HeLu₂Hf₂O₇ (#227) by an estimate of Ce³⁺'s light (r2SCAN+U ΔSCF and a learned potential's force constants, scaled to measurement) => est. Ce(III) 5d-to-4f transition energy in emission 3.27 eV
K₅La₄HO₈ (#2), site: La1 by an estimate of Ce³⁺'s light (PBEsol ΔSCF and a learned potential's force constants, scaled to measurement) => est. Ce(III) 5d-to-4f transition energy in emission 1.21 eV
Rb₄Gd₂MgHfO₈ (#63) by an estimate of Ce³⁺'s light (r2SCAN+U ΔSCF and a learned potential's force constants, scaled to measurement) => est. Ce(III) 5d-to-4f transition energy in emission 1.75 eV
strontium tetraborate (#31) by an estimate of Ce³⁺'s light (PBEsol ΔSCF and a learned potential's force constants, scaled to measurement) => est. Ce(III) 5d-to-4f transition energy in emission 4.13 eV